DFT results

interface between lead and a-ZrO2 by r2SCAN (remark: a learned potential made the glass) -> workfunction of the detached gate metal 3.850 eV, unrelaxed work of separation 0.194 J/m2
CoRhAs2 in #31 by HISS+SOC -> electronic density of states near the Fermi level (within about 0.4 eV) 0.305 states/eV per atom, energy of mixing ΔE_mix (reference states: RhAs and CoAs, both in space group Pnma) 46.33 meV/atom
PbNb3S6 in #193, hole transport by HSE06 with spin–orbit coupling -> maximum PF/τ at 300 K 1.5 ×10¹⁰ W/(m K² s), maximum PF/τ at 600 K 6.1 ×10¹⁰ W/(m K² s), maximum PF/τ at 900 K 13 ×10¹⁰ W/(m K² s)
xenotime-type scandium arsenate, Zr incorporated on the Sc sublattice, in the growth that favours it most by r2SCAN with HSE06 band edges (remark: further charges may be stable) -> defect formation energy E^f for a mid-gap Fermi level -0.28 eV
EuMg2Si2 in I4/mmm by r2SCAN -> cell volume per atom 21.5 Å³ per atom
Y3Ga3Cr2O12 in #230, at 600 K by r2SCAN+U -> median mean free path of heat carriers 48 nm, median group velocity of heat-carrying phonons 3.8 km/s, median lifetime of heat-carrying phonons 12 ps
barium titanate (11-20) (R3m) deposited on thorium disulfide (011) (Pnma) by r2SCAN+rVV10 with HSE06 band edges -> ΔEv (BaTiO3 relative to ThS2) -2.22 eV, ΔEc (BaTiO3 relative to ThS2) -0.20 eV
InGaZnO4 in R3m, +4.5% shear strain between [11-20] and [1-100] by HSE06 -> calculated Eg^dir 2.941 eV, E_strain 4.702 meV/atom, shear stress component 2.839 GPa [measured: unstrained InGaZnO4 (R-3m): band gap 3.27 eV (powder, optical gap)]
HfFe2Si2 in #57 by r2SCAN -> Hf-5d N(EF) per eV per Hf atom 0.63, Fe-3d N(EF) per eV per Fe atom 0.69, Si-3p N(EF) per eV per Si atom 0.13
beryllium telluride (110) (F-43m)/cadmium sulfide (11-20) (P6_3mc) junction by r2SCAN+rVV10 -> ideal work of separation 0.541 J/m2, smallest cross-interface atomic separation 2.02 Å, interface dipole 0.0464 eV
BaCaCu4O6 in #25 by WC -> electronic density of states near the Fermi level (within about 0.4 eV) 0.302 states/eV per atom
α-gallium(III) oxide in #167 by r2SCAN shifted to the HSE06 gap -> index of refraction at 589 nm for light polarized perpendicular to the c-axis 1.95, index of refraction along c at a wavelength of 589 nm 1.93 [measured: Ga2O3 (R-3c): refractive index 1.965 (film, in the basal plane, ellipsometry), refractive index 1.94 (film, along c, spectroscopic ellipsometry)]
Fe3Co7 in #123 by r2SCAN -> calculated density 8.58 g/cm³, decomposition energy (negative if stable) 1 meV/atom, E_coh 4.84 eV/atom, electronic DOS g(EF) 0.54 per eV per atom
MgRh3(SO4)6 in R3 by r2SCAN -> dNN(S–O) 1.44 Å, dNN(Rh–O) 1.97 Å, dNN(Mg–O) 2.04 Å
Mg2InTaO6 in R3 by r2SCAN with spin–orbit coupling -> VB spin splitting 38 meV, spin splitting of the conduction band 16 meV, spin-splitting coefficient α for conduction electrons 0.20 eV Å
Ga4SbAs3 in P-43m, (100) surface, ending in half a plane of As over 2 Ga by r2SCAN+rVV10 -> displacement of surface arsenic atoms away from the middle of the slab 0.05 Å
MgTa3B8 in #191 by PBEsol -> lattice parameter a 3.069 Å, lattice parameter c 13.49 Å, calculated density 9.864 g/cm³, average distance from each atom to its closest neighbor 1.991 Å
insoluble anhydrite (calcium sulphate) by r2SCAN -> F_vib(50 K) 91 meV/atom, F_vib(100 K) 90 meV/atom, F_vib(200 K) 81 meV/atom, F_vib(298 K) 66 meV/atom, F_vib(600 K) -12 meV/atom, F_vib(1000 K) -166 meV/atom
YMoO4 in #15 by HSE03 -> cell volume per atom 12.1 Å³ per atom
Mg2HgCdS4 in #121, vacancy on the Cd sublattice by r2SCAN with HSE06 band edges (remark: further charges may be stable) -> charge-state transition level (+4/+3) referenced to the VBM 0.02 eV, charge-state transition level (+4/+3) under the CBM 2.57 eV, charge-state transition level (+3/+2) referenced to the VBM 0.28 eV, charge-state transition level (+3/+2) under the CBM 2.31 eV, charge-state transition level (+2/0) referenced to the VBM 0.74 eV, charge-state transition level (+2/0) under the CBM 1.85 eV
La8SiSe4S3 in R-3m by r2SCAN+rVV10 -> ρλ along the worst axis 33.6 ×10⁻¹⁶ Ω m²
Mn2CoZn in #99 by HSE06 -> electronic density of states near the Fermi level (within about 0.2 eV) 0.319 states/eV per atom, degree of spin polarisation around EF -26.19 %, largest on-site spin moment 4.505 μB
Cs2NbBr5Cl in I4mm by r2SCAN+rVV10 shifted to the HSE06 gap -> calculated absorption edge offset above Eg 0.23 eV, threshold energy for direct absorption of 10 per micrometer 3.00 eV, optical absorption coefficient for vertical transitions at a wavelength of 589 nm 0.094 per μm, ideal PCE at 0.5 μm absorber thickness (direct transitions only) 5.0 %
anti-CdI2-type dititanium oxide in #164 by r2SCAN -> wavelength at the reflectance minimum 400 nm, reflectivity at the bottom of the spectral dip 43 %
TiRh7 in #225, +1% biaxial strain in the (110) plane by HSE06 (remark: doubtful: the k-mesh, or the interpolation on it, may be too coarse) -> electronic density of states near the Fermi level (within about 0.2 eV) 0.824 states/eV per atom
Zr6Ti4AgAu in #139 by PET-MAD-S 1.6 (machine-learned potential) -> lowest zone-centre optic mode frequency (negative when imaginary) 67.21 cm-1
SrSn3 in #99 by r2SCAN -> hyperbolic bandwidth 0.00 eV, average interband contribution to Im(ε) in the 800–2500 nm range 58
Rb2LiScF6 in Fm-3m by HSE06 -> double refraction at 193 nm calculated from HSE06 hybrid-functional bands 0.000, refractive index n at 193 nm from the HSE06 band structure 1.56
magnesium cyanamide (01-12) (R-3m)/germanium dioxide (10-10) (P3_121) junction by r2SCAN+rVV10 -> smallest cross-interface atomic separation 1.87 Å, interface dipole -1.73 eV
Zr2ZnAl3 in P63/mmc by r2SCAN -> ρλ along the worst axis 26.2 ×10⁻¹⁶ Ω m², charge-current spin polarization Pj -11 %
Cu6RhF12 in #148 by r2SCAN -> magnetic moment at the Cu site 0.43 μB, magnetic moment at the Rh site -0.05 μB
CaO2 (calcium peroxide) in #71 by MGGAC -> calculated Eg^dir 3.446 eV